Within r2SCAN+rVV10 with HSE06 band edges, MoTe2(0001) [P6_3/mmc] with a TbAsO4(100) [I4_1/amd] overlayer (remark: 4f levels left out) is found to have a VBM of TbAsO4 relative to MoTe2 of -3.86 eV and a CBM of TbAsO4 relative to MoTe2 of 0.932 eV.

GeLi2O4Zn in Pmn2_1 was studied in r2SCAN meta-GGA, where its elastic stiffness C44 equals 41.0 GPa, its elastic stiffness C55 equals 42.7 GPa and its elastic stiffness C66 equals 40.5 GPa.

La2Zn17 in R-3m was studied in r2SCAN meta-GGA, where its ΔH_f equals -0.30 eV per atom. In the lab, it shows a formation enthalpy of -473.2 kJ/mol (powder, 298 K, solution calorimetry in liquid tin).

Ba3In4Bi2 in C2/m was studied in r2SCAN+rVV10, where its imaginary part of the interband dielectric function at 0.5 eV equals 32, its imaginary part of the interband dielectric function at 0.75 eV equals 21, its imaginary part of the interband dielectric function at 1 eV equals 15, its imaginary part of the interband dielectric function at 1.25 eV equals 17, its imaginary part of the interband dielectric function at 1.5 eV equals 19 and its imaginary part of the interband dielectric function at 2 eV equals 21.